Compound & Symmetry & Case & Theory & Result & observed \\
\hline
Ba2MnHfO6 & Fm-3m, cubic & - & r2SCAN+U & calculated minimum direct band gap 2.35 eV; calculated band gap including spin-orbit coupling 2.32 eV & - \\
K2PbNi(NO2)6 & Fm-3, cubic & - & r2SCAN+U & calculated minimum direct band gap 1.89 eV; calculated band gap including spin-orbit coupling 1.87 eV & - \\
Mg2VWO6 & P2_1/c, monoclinic & - & DFT-HSE06 & calculated minimum direct band gap 1.53 eV & - \\
rhombohedral Sb2Te3 & - & - & HSEsol & calculated minimum direct band gap 0.34 eV & - \\
Ca3Cu2Zn2Sb4 & P-3m1, trigonal & - & DFT-HSE06 & calculated minimum direct band gap 0.19 eV; calculated band gap including spin-orbit coupling 0.00 eV & - \\
CaCu(SeO3)2 & C2/c, monoclinic & - & r2SCAN+U & calculated minimum direct band gap 2.37 eV & - \\
Be3Sb2 & Ia-3 & no spin & HSE06+D3 & calculated minimum direct band gap 0.20 eV; crystallographic density D_x 5.05 g/cm3 & - \\
Zn3Ta2O8 & C2/c, monoclinic & - & DFT-HSE06 & calculated minimum direct band gap 5.46 eV; calculated band gap including spin-orbit coupling 5.46 eV; calculated minimum vertical band gap in the presence of SOC 5.46 eV & band gap = 4.5 eV (powder, UV-Vis diffuse reflectance) \\